crystal, symmetry, case, observed, functional, remark, result
La3Zn2Ag, P-3m1, -, -, LDA, -, electronic DOS in a window of about ±0.4 eV centered on the Fermi energy 1.039 states/eV per atom
half-Heusler HfNiSi, -, -, -, SCAN, -, cell volume per atom 15.7 Å^3/atom
Mg7Co3O9, P4/mmm, -, -, r²SCAN, -, cell volume per atom 9.4 Å^3/atom
BaAu2O2, I41/amd, -, -, r²SCAN, -, magnetic moment 0.00 μB per atom
alpha-quartz SiO2, P3_121, biaxially strained by +2% in the (0001) plane, unstrained SiO2 (P3121): volume = 12.62 Å³/atom (diffraction), PBEsol, -, cell volume per atom 13.4 Å^3/atom
alpha-Sn, Fd-3m, +1.6% biaxial strain in the (110) plane, -, GFN1-xTB (tight binding), -, strain energy 5.554 meV/atom; mean in-plane normal stress in the tension-positive convention 1.522 GPa
Nb2MoAu, Ama2, -, -, r²SCAN, -, ρ_calc 11.63 g/cm^3; E_coh 5.51 eV atom⁻¹; N(E_F) 1.31 per eV per atom
GaAl2CrO6, Cmc21, -, -, r2SCAN+U, -, magnetic moment 0.00 μB per atom
zinc-blende AlAs, F-43m, -0.8% uniaxial strain along [001], unstrained AlAs (F-43m): volume = 22.67 Å³/atom (diffraction), GFN1-xTB (tight binding), -, cell volume per atom 21.7 Å^3/atom
cubic Na3MoF6, Fm-3m, -, -, r2SCAN+U, -, ρ_calc 3.15 g/cm^3; formation energy with respect to competing phases 130 meV/atom
tetragonal Ag2Cu2O5, P4_2/m, -, -, r²SCAN, -, formation energy per atom -0.34 eV atom⁻¹
perovskite KMgF3, -, -, -, SCAN, -, min. optical phonon freq. at Γ (imag. as negative) 169.8 1/cm
Ge_(1−x)Si_x (x = 10%) doped with 10^20.07 cm⁻³ Ga and grown at 800 °C, -, -, -, r2SCAN, "in holes, at the solubility limit", log₁₀(doping limit/cm⁻³) 20.86
B32 LiZn, -, under +1.8% shear between [001] and [110], -, PBEsol, -, average nearest-neighbor distance 2.600 angstrom; shortest bond length from Li to its first coordination sphere 2.597 angstrom; longest Li–neighbour distance in the first coordination sphere 2.649 angstrom
rhombohedral MgZnO2, R-3m, uniaxial strain ε = -1.6% along [1-100], -, PBEsol, -, incompressibility 178 GPa
monoclinic AlPO4, C2, -, -, HSE06, -, computed E_g (direct) 7.46 eV
Na2ZnHfO4, C2/m, +3.6% shear strain between [010] and [100], -, SevenNet-l3i5+D3(BJ) (machine-learned potential), -, min. optical phonon freq. at Γ (imag. as negative) 102.0 1/cm
Cs2RbCl3, P-3m1, -, -, PBE, -, cell volume per atom 35.9 Å^3/atom
hexagonal ThCo3Zn2, P6/mmm, "double counting: fixed, kelvin: 600", -, PBEsol+DMFT at 600 K with a fixed double counting, -, "proportion of states on the magnetic ions at the poorer edge of the DMFT band gap, defined as 0 if the gap is absent or set by a broad band 0.0 %"
rhombohedral Ta2HSe4, R3m, -, -, r²SCAN, -, ρ_calc 7.93 g/cm^3; E_coh 4.94 eV atom⁻¹; N(E_F) 0.203 per eV per atom
orthorhombic La2CBr2, Ibam, -, -, PBE, -, computed E_gap 0.98 eV
Hf3NbN4, C2/m, C2/m order with 46% unlike pairs, -, PET-MAD-S 1.6 (machine-learned potential), -, cell volume per atom 11.5 Å^3/atom
Na2CoF6, P42/mnm, -, -, r2SCAN+U, -, largest local moment 0.89 Bohr magnetons; net magnetization 0.00 T; energy advantage of parallel spin alignment over the best alternative arrangement -1 meV per magnetic atom
orthorhombic CsPdH4, Cmcm, "wavelength: 633, thickness: 10", -, "r2SCAN+rVV10, from the optical spectrum", -, intraband plasma energy ħω_p 2.58 eV